Calculated properties

We ran DFT (PBEsol) on copper indium selenide [R3m] (remark: without LO-TO splitting) and found that its top zone-centre optical mode is 225 cm^-1. In the lab, CuInSe2 (I-42d) shows a highest zone-centre phonon of 212 cm⁻¹ (unpolarised far-infrared reflectivity).
When CaMgSn2 [P4/mmm] is calculated with r2SCAN meta-GGA, the G is 22.4 GPa, the Young's modulus is 57.8 GPa, the Poisson's ratio ν is 0.29, the calculated density is 4.95 g cm⁻³, the B is 46.1 GPa and the universal elastic anisotropy index is 0.26.
When C4H8CdO6 [P2_1/c] is calculated with r²SCAN+rVV10, the 2p orbital population per O atom (occupied states) is 4.9 and the barycentre of the filled part of the O 2p band referenced to the valence band edge E_v is -3.13 eV.
We ran r2SCAN meta-GGA on Mn8Ga4CN3 [P-3m1] and found that its bulk modulus B is 93 GPa.
We ran r²SCAN+U on rhombohedral lanthanum cobaltate and found that its enthalpy of formation is -2.55 eV/atom. Experiment gives it a formation enthalpy of -1232 kJ/mol (powder, 298.15 K, acid solution calorimetry).
We ran r2SCAN meta-GGA on Cu2SiSeS2 [Imm2] and found that its C11 is 136 GPa, its C12 is 40.4 GPa, its C13 is 68.1 GPa, its C22 is 145 GPa, its C23 is 63.0 GPa and its C33 is 112 GPa.
When Ti8VSb2 [Immm] is calculated with r2SCAN meta-GGA, the enthalpy of formation is -0.25 eV/atom.
We ran HSE06 hybrid DFT on a tin divacancy (V_{Sn}–V_{Sn}) in α-tin(II) oxide [P4/nmm] (remark: v_Sn–v_Sn(-4) may not be converged) and found that its E_bind (positive if bound) for (V_{Sn}-V_{Sn})′′′′ from V_{Sn}′′ + V_{Sn}′′ is -0.45 eV.